Crystal & Space group & System & experiment & Theory & Remark & Result \\
\hline
Ge2SeTe & R3m & - & - & vdW-DF3-opt2 & - & calculated direct gap E_g,dir 0.659 eV \\
K2Li4Ac2BiSb3 & Cm & - & - & hybrid DFT (HSE06) & - & calculated direct gap E_g,dir 1.137 eV \\
Rb2AgTaS4 & Fddd & (010) facet, 10.1 Å thick film & - & hybrid DFT (HSE06) & - & calculated direct gap E_g,dir 2.740 eV \\
defect chalcopyrite magnesium gallium selenide & - & same cell size and shape as MgAl2Se4 & unstrained MgGa2Se4 (defect chalcopyrite-like, tetragonal, I-4): band gap = 2.96 eV (powder, 300 K, UV-Vis-NIR diffuse reflectance) & hybrid DFT (HSE06) & - & calculated direct gap E_g,dir 2.923 eV \\
AuGaTe2 & P1 & +1% biaxial strain in the (001) plane, other dimensions held & - & r²SCAN+D3(BJ) & - & calculated direct gap E_g,dir 0.980 eV \\
zinc blende aluminum nitride & - & (001) in-plane biaxial strain of -1.5% & AlN (F-43m): smallest direct gap = 5.93 eV (film, spectroscopic ellipsometry) & hybrid DFT (HSE06) & - & calculated direct gap E_g,dir 5.665 eV \\
monoclinic nickel diphosphide & - & biaxially strained by +3% in the (010) plane, cell otherwise fixed & unstrained NiP2 (C2/c): optical gap = 0.73 eV (298 K) & M06-SX & doubtful: the k-points may have missed a band edge, or a crossing of bands & calculated direct gap E_g,dir 2.072 eV \\
KNa2VO4 & I-42m & external pressure of 5 GPa & - & hybrid DFT (HSE06) & - & calculated direct gap E_g,dir 5.722 eV \\
Mg2ZnSSe2 & Imm2 & - & - & HISS+SOC & - & calculated direct gap E_g,dir 3.701 eV \\
Sr4Ti3O10 & I4/mmm & external pressure of 3 GPa & - & hybrid DFT (HSE06) & - & calculated direct gap E_g,dir 3.696 eV \\
In2AlGaAs2Sb2 & Pm & - & - & GW (G₀W₀@r²SCAN) & - & calculated direct gap E_g,dir 0.614 eV \\
ZnHgSSe & P3m1 & (10-10) in-plane biaxial strain of -3% & - & evGW0@r²SCAN & - & calculated direct gap E_g,dir 1.202 eV \\
Cs2LuScSe4 & R-3m & - & - & HSEsol & - & calculated direct gap E_g,dir 3.051 eV; directionally averaged hole effective mass (harmonic mean) 0.395 m_e \\
silicon monotelluride & Cmc21 & - & - & rVV10 & - & calculated direct gap E_g,dir 0.264 eV \\
Mo3WO12 & P1 & - & - & HISS+SOC & - & calculated direct gap E_g,dir 3.434 eV \\
YCu2BiO2Se2 & Cmm2 & external pressure of 15 GPa & - & DFT (r2SCAN) & - & calculated direct gap E_g,dir 1.974 eV \\
YSbO2F2 & P-4m2 & - & - & DD-r²SCANH & - & calculated direct gap E_g,dir 4.209 eV; median optical transition energy E_med 8.521 eV \\
C7BrF4N & Pna21 & external pressure of 2 GPa & - & revM11 & - & calculated direct gap E_g,dir 9.184 eV \\
Sr3MgO4 & Pm-3m & - & - & GW (G₀W₀@r²SCAN) & - & calculated direct gap E_g,dir 4.030 eV \\
CaPdO3 & P63mc & - & - & r²SCANh & - & calculated direct gap E_g,dir 3.086 eV \\
calcium orthogermanate & Pbam & - & - & hybrid DFT (HSE06) & - & calculated direct gap E_g,dir 4.725 eV \\
K2NiF4-type barium orthostannate & - & -0.5% strain applied along the [001] axis & - & hybrid DFT (HSE06) & - & calculated direct gap E_g,dir 4.824 eV; ΔE vs. the undeformed cell 0.226 meV atom⁻¹; tension-positive uniaxial stress -0.764 GPa \\
Ba3Sr3As4P2 & P-62m & - & - & HSEsol & - & calculated direct gap E_g,dir 1.258 eV \\
Ag2CdSiO4 & I-4 & - & - & HSE12s & - & calculated direct gap E_g,dir 2.506 eV \\